Calculated properties

NbLaO3 (P-3)
functional: r2SCAN meta-GGA
net moment: 0.00 μB per atom

CuLuSrS3 (Cmcm), H_i, in the growth regime where the defect forms most readily
functional: r2SCAN with HSE06 band edges
formation energy with Fermi level at valence band top (charge +1): 0.64 eV
formation energy with Fermi level at valence band top (charge 0): 2.65 eV
formation energy with Fermi level at valence band top (charge -1): 4.06 eV

cubic BaBiO3 (Fm-3m)
functional: r2SCAN meta-GGA
interband onset: 1.06 eV
sunlight absorbed by an opaque piece: 69 %
daylight through a 10 nm film: 86 %
mean interband ε2 from 800 to 2500 nm: 8.3

InSiO3 (P-31m), -3% uniaxial strain parallel to [1-100]
functional: G0W0+BSE
refractive index at 589 nm with excitons: 1.906

Pt4NiCo3 (I4/mmm)
functional: r2SCAN meta-GGA
interband ε2 (3 eV): 15
interband ε2 (5 eV): 5.9

Ga2LiKFr4F12 (R-3m)
functional: r2SCAN meta-GGA
mean Bader charge (Fr): 0.94 e
mean Bader charge (K): 0.90 e
mean Bader charge (Li): 0.91 e
mean Bader charge (Ga): 2.17 e
mean Bader charge (F): -0.83 e

NiW2B2 (0 1 0) (Immm), 9.1 Å thick film
functional: DFT (PBEsol)
work function: 5.21 eV

Pd2SeS3 (P21), (100) surface, 5.8 Å film
functional: DFT (PBEsol)
surface electron affinity: 4.66 eV

Cu3Ru (I4/mmm)
functional: PET-MAD-S 1.6 (machine-learned potential)
lowest optical phonon at the zone centre (negative if imaginary): 149.7 cm⁻¹

InCdAgS3 (Cc)
functional: r2SCAN+rVV10
net moment: 0.00 μB per atom

Co3FeGe (Cmcm)
functional: r2SCAN meta-GGA
density: 8.85 g/cm³

AlCsSe2 (C2/c)
functional: PBEsol+D3(BJ)
calculated smallest direct gap: 2.587 eV

silver(II) sulphate (P-1), T/K = 300
functional: r2SCAN meta-GGA
median speed (heat carriers along the worst direction): 1.3 km/s

lithium ozonide (1 1 0) (Imm2)
functional: r2SCAN meta-GGA
surface energy: 0.20 J/m²

GaSnTlF6 (P3)
functional: DFT (PBEsol)
remark: doubtful
volume: 16.9 Å³ per atom

PtCoLa2O6 (P2_1/c)
functional: r2SCAN+U
sizes of spin moments (with spin-orbit coupling, Co): 2.56 μB

lanthanum yttrium sulfide (Pnma)
functional: r2SCAN meta-GGA
rms displacement along one axis at 0 K (La): 0.035 Å
rms displacement along one axis at 0 K (Y): 0.040 Å
rms displacement along one axis at 0 K (S): 0.052 Å

Ni5GeSe2 (I4/mmm)
functional: r2SCAN+rVV10
shear modulus: 44.4 GPa
Young's modulus: 108 GPa
Poisson ratio: 0.21
density: 7.60 g/cm³
hydrostatic bulk modulus: 55.2 GPa
universal anisotropy index: 1.3

EuRb3F7 (Cm)
functional: r2SCAN meta-GGA
energy above hull: 19 meV/atom
cohesive energy: 4.04 eV/atom
density: 3.89 g/cm³

ThNi4Cd (F-43m)
functional: r2SCAN meta-GGA
calculated band gap with spin-orbit coupling: 0.00 eV

BaSrBiInO6 (F-43m)
functional: r2SCAN meta-GGA
electrons per atom (filled shells, Ba 5p): 5.9
band centre from the valence band top (filled shells, Ba 5p): -10.40 eV
electrons per atom (filled shells, Bi 6s): 0.9
band centre from the valence band top (filled shells, Bi 6s): -8.51 eV
electrons per atom (filled shells, Bi 6p): 1.1
band centre from the valence band top (filled shells, Bi 6p): -3.88 eV

cobalt borate phosphate (Cm)
functional: r2SCAN+U
volume: 11.1 Å³ per atom
experiment: volume = 11.00 Å³/atom (diffraction)

Ga3Sr3N5 (P-1)
functional: r2SCAN, at 300 K with vibrations
volume at 300 K with vibrations by r2SCAN: 15.50 Å³ per atom

Au2CoSc5 (Pbam)
functional: r2SCAN meta-GGA
plasma frequency: 2.19 eV
rms Fermi velocity: 2.53 ×10⁵ m/s
resistivity times mean free path: 29.5 ×10⁻¹⁶ Ω m²
lowest plasma frequency: 1.58 eV
highest plasma frequency: 2.70 eV
resistivity times mean free path along best axis: 25.7 ×10⁻¹⁶ Ω m²

AuCo4Ti (F-43m), Cu_Au, 1 of 4 replaced
functional: DFT (PBEsol)
density of states within about 0.4 eV of the Fermi level: 1.269 states/eV per atom
spin polarisation near the Fermi level: -57.87 %
largest spin moment on one atom: 1.270 μB

InSnF3 (Cm), holes
functional: HSE06 + SOC
Seebeck coefficient at 600 K (doping 1e+18 per cm³): 565 μV/K
Seebeck coefficient at 600 K (doping 1e+19 per cm³): 368 μV/K
Seebeck coefficient at 600 K (doping 1e+20 per cm³): 181 μV/K
Seebeck coefficient at 600 K (doping 1e+21 per cm³): 57 μV/K

Bi4ZnLa2 (P-4m2)
functional: r2SCAN+rVV10
net moment: 0.00 μB per atom

a-Zr0.87Sc0.13O0.79N0.76
functional: r2SCAN+rVV10
remark: a learned potential made the glass
Cahill-Pohl minimum thermal conductivity at 300 K: 1.0 W/(m K)
Cahill-Pohl minimum thermal conductivity at high temperature: 1.2 W/(m K)
longitudinal speed of sound: 6.05 km/s
transverse speed of sound: 3.14 km/s

In2Pd4YCa (10-10) (P-6m2), half a plane of In termination above CaPd2 and, on the other side, half a plane of In termination above YPd2
functional: r2SCAN meta-GGA
mean surface energy: 1.23 J/m²
mean tensile surface stress averaged over directions: 1.2 N/m

HgAg2GeS4 (Pc), electrons
functional: HSE06 + SOC
highest power factor over relaxation time (300 K): 1.6 ×10¹⁰ W/(m K² s)
highest power factor over relaxation time (600 K): 4.4 ×10¹⁰ W/(m K² s)
highest power factor over relaxation time (900 K): 7.8 ×10¹⁰ W/(m K² s)

GaZnAg6 (P4/mmm), Zn_i (q = 0), 32-atom host supercell
functional: r2SCAN meta-GGA
largest shift of a host atom: 1.113 Å

AuClF (P-1)
functional: r2SCAN+rVV10
energy above hull: 40 meV/atom
cohesive energy: 2.73 eV/atom
density: 7.48 g/cm³
formation energy with spin-orbit coupling: -0.733 eV/atom